## KCa12(SiO4)4(SO4)2O2F (nabimusaite, trigonal, R-3m, hexagonal axes, Z = 3)
Experimental results
unit cell volume: 1850 Å³

## YbSe (B1, Fm-3m, 8 atoms per cell)
Experimental results
unit cell volume: 209 Å³

## CsAgBr2 (Cmcm, 16 atoms per cell)
Experimental results
unit cell volume: 541 Å³

## BeMg3Al8O16 (taaffeite, P63mc, 56 atoms per cell, single crystal)
Experimental results
unit cell volume: 514 Å³